DFT results

1. L10 PtCo: LDA V/N 12.6 Å³ per atom [measured: volume 13.34 Å³/atom (diffraction)]
2. CeNaKF6 (#147): HSE06 computed bandgap energy 4.57 eV